compound; space group; measured; theory; remark; result
Al2ZnO4 spinel; Fd-3m, cubic; bulk modulus = 207 GPa (spinel, single crystal, 298 K, adiabatic, Brillouin scattering), shear modulus = 95.1 GPa (gahnite, Voigt-Reuss-Hill average, Brillouin scattering), Young's modulus = 282 GPa (polycrystal); hybrid DFT (HSE06); -; "Heyd–Scuseria–Ernzerhof (HSE06) bulk modulus B 212 GPa; shear modulus (HSE06) 111 GPa; Young's modulus calculated with HSE06 283 GPa"
Pr2B4O8ICl; P1; -; hybrid DFT (HSE06); relaxed again to a c axis 15% longer than its try's; "Heyd–Scuseria–Ernzerhof (HSE06) bulk modulus B 28 GPa; shear modulus (HSE06) 16 GPa; Young's modulus calculated with HSE06 40 GPa"
CdTe; Pnnm, orthorhombic; "CdTe (F-43m): bulk modulus = 42.4 GPa, shear modulus = 14.2 GPa; CdTe (zincblende, F-43m): Young's modulus = 37 GPa"; HSE06+D3; -; "Heyd–Scuseria–Ernzerhof (HSE06) bulk modulus B 31 GPa; shear modulus (HSE06) 13 GPa; Young's modulus calculated with HSE06 34 GPa; average sound speed v_avg 1.63 km/s; minimum single-crystal shear modulus G_min 8.5 GPa"